Experimental results

By experiment, one obtains for LiClO4 (Pnma, 24 atoms per cell, 173 K, diffraction) a cell volume V of 286 Å³.
Measurements on GaV4S8 (F-43m, Z = 4, 300 K, X-ray powder diffraction) yield a cell volume V of 902 Å³.
Measurements on RbCaF3 (cubic perovskite, Pm-3m, Z = 1) yield a cell volume V of 88 Å³.
By experiment, one obtains for Ba3Ge4 (Cmmm, Z = 8, diffraction) a cell volume V of 1740 Å³.
By experiment, one obtains for GaNCr3 (cubic antiperovskite, Pm-3m, Z = 1) a cell volume V of 58 Å³.
Measurements on CaLi2 (MgZn2 type (C14), P63/mmc, Z = 4) yield a cell volume V of 348 Å³.
By experiment, one obtains for MgFe2O4 (spinel, Fd-3m, 56 atoms per cell, X-ray powder diffraction) a cell volume V of 592 Å³.
Measurements on NaZr2CoF11 (C2/m, 30 atoms per cell, 293 K, diffraction) yield a cell volume V of 420 Å³.